Calculated properties

formula	space group	case	theory	remark	result	experiment
Hg3FeO2F6	R-3m	-	r²SCAN+U+rVV10	-	magnetic moment on the mercury atom 0.03 μB; magnetic moment on the iron atom 4.05 μB; magnetic moment on the oxygen atom 0.35 μB; magnetic moment on the fluorine atom 0.08 μB	-
BaNiF4 (barium nickel tetrafluoride)	Cmc2_1	-	r²SCAN+D4	-	a 4.158 angstrom; b 14.358 angstrom; c-axis length 5.770 angstrom	a = 4.159, b = 14.492, c = 5.808 Å (296 K, diffraction, on the paper's own axes)
VNi	I41/amd	(100) surface	DFT-r2SCAN	-	WF 4.06 eV	-
hexagonal zinc thioindate	P-3m1	-	DFT-HSE06	-	high-frequency dielectric constant 5.68; refr. index 2.38; birefringence δ 0.118; reflectance in the transparent region below the gap 0.167; optical polarizability 23.5 Å³ per formula unit	ZnIn2S4 (R3m): refractive index = 2.5 (single crystal, at 480 nm, interference fringes at 10 micrometre wavelength); ZnIn2S4 (layered): electronic permittivity = 6 (in the basal plane, 300 K, infrared)
Co2Ir3	R-3m	-	DFT-r2SCAN	-	C11 608 GPa; C12 180 GPa; C13 142 GPa; C33 555 GPa; C44 136 GPa; C14 -40.1 GPa	-
La2Co2Rh3B4	Fmmm	-	DFT-r2SCAN	-	C11 318 GPa; C12 126 GPa; C13 109 GPa; C22 288 GPa; C23 123 GPa; C33 340 GPa	-
ThMn12-type titanium dodecaberyllide	-	-	r²SCAN0	-	elastic stiffness coefficient c33 357 GPa; elastic stiffness coefficient c44 150 GPa; elastic stiffness coefficient c66 128 GPa	-
KTlSn2F6	C2/c	-	DFT-r2SCAN	-	Vzz at the Sn nucleus -23.9 ×10²¹ V/m²; ηQ(Sn) 0.23	-
ScTi3In3	P6_3/m	-	DFT-r2SCAN	metallic, and in good metals electrons carry most of the heat	B/G 2.25; longitudinal sound velocity 4.67 km s⁻¹; shear-wave speed cs 2.47 km s⁻¹; average sound velocity 2.76 km s⁻¹; TD 302 K; minimum lattice thermal conductivity κ_min 0.72 W m-1 K-1	-
C2H3CuN4S	P2_1/c	-	r²SCAN+rVV10	-	exfoliation energy (E_exf) 18.6 meV/Å^2; per-atom exfoliation energy 29 meV/atom; monolayer IP 4.14 eV; electron affinity of an isolated layer 1.50 eV	-
CuZnPdF6	P-31c	-	DFT-r2SCAN	-	magnetic moment on the copper atom -0.74 μB; magnetic moment on the palladium atom 1.41 μB	-
ordered LaMg1.5Zn1.5	R3m	-	DFT-r2SCAN	-	rigidity modulus 31.1 GPa; Young's modulus (Y) 77.4 GPa; lateral contraction ratio ν 0.25; D_calc 4.94 g/cm^3; bulk modulus 50.6 GPa; Ranganathan–Ostoja-Starzewski anisotropy index 0.14	-
VCrGe	Pnma	-	r²SCAN+SOC	-	spin-only saturation magnetization μ₀M_s 0.28 T	-
ordered Ba0.5Sr1.5Pt	C2/m	-	r²SCAN+rVV10	-	bulk modulus 20 GPa	-
YNbN2	P63/mmc	-	DFT-r2SCAN	-	magnetization M 0.00 μB/atom	-
zinc-blende indium monophosphide	F-43m	N_P–Be_In pair	DFT-HSE06	-	binding energy Eb (p-type limit, EF = Ev, > 0 is attractive) 0.40 eV; binding energy Eb (EF = Ev + Eg/2, > 0 is attractive) -0.14 eV; binding energy Eb (n-type limit, EF = Ec, > 0 is attractive) -0.14 eV; binding energy Eb (neutral defects, > 0 is attractive) -0.14 eV	-
Mn2CoRu	Imm2	-	DFT-r2SCAN	-	N_3d(EF) of Mn in states/(eV·Mn atom) 0.23; N_3d(EF) of Co in states/(eV·Co atom) 0.31; N_4d(EF) of Ru in states/(eV·Ru atom) 0.67	-
InTe (indium(II) telluride)	P-6m2	-	DFT-r2SCAN	signs depend on the cell's orientation	second-order NLO tensor element d22 -65.0 pm/V	-
Bi12HfO20	I23	-	r²SCANh	-	static relative permittivity 50.7	-
β-oxygen (O)	-	-	rVV10	doubtful	effective mass of electrons 3.45 m_0	-
Ba2SiS4 (barium orthothiosilicate)	Pnma	-	r²SCAN+rVV10 and r²SCAN	-	position of the strongest Raman peak 422 cm-1; % of total integrated Raman intensity in the dominant peak 30; Raman scattering efficiency of the most intense mode 350 ×10⁻⁹ per cm per sr; differential Raman cross section per unit volume summed over all lines 1100 ×10⁻⁹ per cm per sr; Tr(ε∞)/3 4.77	-
Hf4BN2	C2/m	(31-1)-oriented surface	DFT-r2SCAN	-	surface energy 1.77 J/m^2	-
K2TlBiI6	R3	-	r²SCAN+rVV10	-	formation energy relative to the convex hull 38 meV/atom; atomisation energy per atom 2.54 eV per atom; D_calc 4.51 g/cm^3; formation energy per atom including spin-orbit coupling -0.942 eV per atom	-
BaCa2	C2/m	-	DFT-r2SCAN	-	spontaneous magnetization 0.007 T; P(EF) -7 %	-